Simulation summary

HfFe$_2$P$_2$ (space group No. 139) by DFT (r2SCAN) => average Bader volume of Hf 12.7 Å^3, average Bader volume of Fe 10.4 Å^3, average Bader volume of P 14.3 Å^3
Rb$_5$BiO$_4$F$_2$ (space group No. 38) by r²SCAN+rVV10 => energy separation between the two highest valence bands 0.00 eV
Ca$_2$Pt$_4$AgGe$_3$ (space group No. 115) by DFT (r2SCAN) => formation enthalpy -0.74 eV atom⁻¹
YBe$_2$(BO$_3$)$_2$(OH)·H$_2$O (space group No. 1) by r²SCAN, static, by perturbation theory => maximum co-polarised NLO coefficient d in the static limit 2.59 pm/V, static Kurtz–Perry effective NLO coefficient d$_{KP}$ 1.37 pm/V
Li2MgIn (space group Fm-3m) by BEEF-vdW => density of states within about 0.2 eV of the Fermi energy 0.312 states/eV per atom, Fermi velocity averaged over the Fermi surface 10.03 10⁵ m/s, Drude ħω_p (rms average over x, y and z) 6.609 eV, orientationally averaged ρλ figure of merit 11.39 10⁻¹⁶ Ω m²
Ca$_{12}$Co$_7$FeO$_{24}$ (space group No. 3) by r²SCAN+U => m*$_{DOS}$ (electrons) 14 m₀, effective density of states in the conduction band at 300 K 1.3e+21 per cm³, energy distance to the next-lowest conduction band with the same spin orientation 0.00 eV, energy distance to the bottom of the conduction band of opposite spin 0.01 eV, m$_h$ 4.1 m₀, valence band DOS mass 4.1 m₀
Fm-3m HoAs(100) on P63cm YInO3(10-10) by r²SCAN+rVV10 with HSE06 band edges (remark: this method failed a lab check: a barrier's change between two metals on one substrate; 4f levels left out) => n-type barrier height 0.20 eV, p-type barrier height 3.38 eV
BiCoIrO6 (space group P42nm) by r²SCAN+U => ∂E$_g$/∂p 35.2 meV/GPa, calculated hydrostatic deformation potential of the gap (dE_g/dlnV) -5.71 eV, logarithmic volume derivative of the magnetic moment 0.40, K 162 GPa
GaN, complex formed by Ga-site Cd and Ga-site Sc by DFT (r2SCAN) => association energy (> 0 is attractive) for Cd$_{Ga}$[0] + Sc$_{Ga}$[0] → (Cd$_{Ga}$–Sc$_{Ga}$)[0] 0.02 eV, association energy (> 0 is attractive) for Cd$_{Ga}$[-1] + Sc$_{Ga}$[0] → (Cd$_{Ga}$–Sc$_{Ga}$)[-1] 0.06 eV
YCuZnGa$_2$ (space group No. 119) by DFT (r2SCAN) => number of electrons in occupied 4s states per Ga atom 1.2, occupied Ga 4s band centre relative to E$_F$ -6.94 eV, number of electrons in occupied 4p states per Ga atom 2.8, occupied Ga 4p band centre relative to E$_F$ -2.86 eV
PdNiF$_6$ (11$\bar{2}$0) surface (space group No. 148), 12.3 Å thick layer by HISS => surface IP 10.94 eV
Bi$_2$Sn$_3$Te$_6$ (space group No. 166) by r²SCAN+rVV10 => number of electrons in occupied 5s states per Te atom 1.8, normalized first moment of the occupied Te 5s projected density of states about the VBM -11.37 eV, number of electrons in occupied 5p states per Te atom 4.3, normalized first moment of the occupied Te 5p projected density of states about the VBM -2.85 eV
α-MgH$_2$ (space group No. 136) by DFT (r2SCAN) => electronic contribution to the dielectric constant 3.63, ionic part of the relative permittivity 5.66, RI 1.91, optical birefringence 0.008, below-gap reflectance 0.097, α$_e$ 3.36 Å³ per formula unit [experiment: refractive index 1.96 (alpha, rutile type, at 589.3 nm, along c, optical measurement)]
LaCu$_2$Zn$_3$ (space group No. 191) by DFT (r2SCAN) => worst-axis ρ$_{0λ}$ 12.5 ×10⁻¹⁶ Ω m²
ordered Mg$_{0.5}$Zn$_{0.5}$Hf (space group No. 99) by MACE-MPA-0 (machine-learned potential) => single-crystal elastic constant C44 61.93 GPa, polycrystalline Poisson's ratio ν (Hill average) 0.266, polycrystalline P-wave velocity 3.853 km/s, aggregate shear-wave velocity V$_S$ 2.175 km/s, Debye characteristic temperature from elastic data 264.1 K
Ba$_3$Mn$_2$ZrO$_9$ (space group No. 194), at 600 kelvin by r²SCAN+U => frequency at 50% cumulative lattice thermal conductivity 61 cm^-1, frequency at 90% cumulative lattice thermal conductivity 278 cm^-1